Q: What does r2SCAN+rVV10, harmonic, at constant volume give for Ge10Se3 (#204)?
A: The harmonic heat capacity at 298 K by r2SCAN is 302 J/(mol K).

Q: What does r2SCAN meta-GGA give for Y2In5Sn (#55)?
A: The energy above hull is 6 meV/atom, the cohesive energy is 3.45 eV/atom, the states at Fermi level is 0.34 per eV per atom, the unenhanced Sommerfeld coefficient is 6.40 mJ/(mol K²), the density is 7.27 g/cm³ and the formation energy with spin-orbit coupling is -0.518 eV/atom.

Task: estimate the r2SCAN meta-GGA result for InTi5Se2S6 (C2/m).
Answer: energy above hull 38 meV/atom, cohesive energy 4.92 eV/atom, states at Fermi level 0.37 per eV per atom, unenhanced Sommerfeld coefficient 12.2 mJ/(mol K²) and density 4.32 g/cm³

As measured, Mn4N (Pm-3m) has a volume of 11.57 Å³/atom (diffraction), a density of 6.789 g/cm³ (X-ray density) and a heat capacity of 30.26 cal/(mol K) (293 K).
Q: What does r2SCAN meta-GGA give for antiperovskite Mn4N?
A: The volume at 300 K is 12.67 Å³/atom, the density at 300 K is 6.13 g/cm³, the static bulk modulus is 136 GPa, the bulk modulus at 0 K is 132 GPa, the bulk modulus at 300 K is 131 GPa and the heat capacity at constant pressure at 300 K is 109.5 J/(mol K).

Q: What does r2SCAN meta-GGA give for TiAg3Zn4 (#123)?
A: The energy above hull is 43 meV/atom, the cohesive energy is 2.49 eV/atom, the states at Fermi level is 0.32 per eV per atom, the unenhanced Sommerfeld coefficient is 6.08 mJ/(mol K²) and the density is 8.47 g/cm³.

In experiments on Cu2SnTe3 (phase not stated), the standard entropy is 278 J/(mol K) (298 K, EMF).
Task: estimate the r2SCAN+rVV10 result for Cu2SnTe3 (#44).
Answer: vibrational entropy (50 K) 45.0 J/(mol K), vibrational entropy (100 K) 109.2 J/(mol K), vibrational entropy (200 K) 198.6 J/(mol K), vibrational entropy (298 K) 255.0 J/(mol K), vibrational entropy (600 K) 358.2 J/(mol K) and vibrational entropy (1000 K) 433.8 J/(mol K)

Q: What does r2SCAN meta-GGA give for MgCoP (#129)?
A: The energy above hull is 59 meV/atom, the cohesive energy is 3.84 eV/atom, the states at Fermi level is 0.42 per eV per atom, the unenhanced Sommerfeld coefficient is 2.94 mJ/(mol K²) and the density is 4.59 g/cm³.

Task: estimate the PBEsol+DMFT result for V4CN (P-3m1) (on the lattice of Ta4CN).
Answer: electronic heat capacity coefficient γ 15.006 mJ/(mol K²)

Task: estimate the r2SCAN meta-GGA result for Mg3Ta2Al18 (#227).
Answer: vibrational entropy (50 K) 30 J/(mol K), vibrational entropy (100 K) 152 J/(mol K), vibrational entropy (200 K) 414 J/(mol K), vibrational entropy (298 K) 610 J/(mol K), vibrational entropy (600 K) 987 J/(mol K) and vibrational entropy (1000 K) 1276 J/(mol K)

As measured, AlN (P63mc) has a linear thermal expansion coefficient of 4.4 10⁻⁶/K (wurtzite, ceramic, 298 to 673 K), a heat capacity of 30.1 J/(mol K) (wurtzite, 298 K) and a standard entropy of 20.2 J/(mol K) (298.15 K, evaluated compilation).
Task: estimate the DFT (PBEsol) result for w-AlN.
Answer: mean linear thermal expansion coefficient at 300 K 2.929 10⁻⁶/K, mean Grüneisen parameter at 300 K 0.732, heat capacity at constant pressure at 300 K 30.60 J/(mol K) and entropy at 298.15 K 20.82 J/(mol K)

Q: What does r2SCAN+rVV10 give for C8H10N2 (P21/c)?
A: The isochoric heat capacity (50 K) is 38 J/(mol K), the isochoric heat capacity (100 K) is 74 J/(mol K), the isochoric heat capacity (200 K) is 122 J/(mol K), the isochoric heat capacity (298 K) is 168 J/(mol K), the isochoric heat capacity (600 K) is 286 J/(mol K) and the isochoric heat capacity (1000 K) is 374 J/(mol K).

Task: estimate the PBEsol+DMFT result for orthorhombic Co2Si.
Answer: electronic heat capacity coefficient γ 14.226 mJ/(mol K²)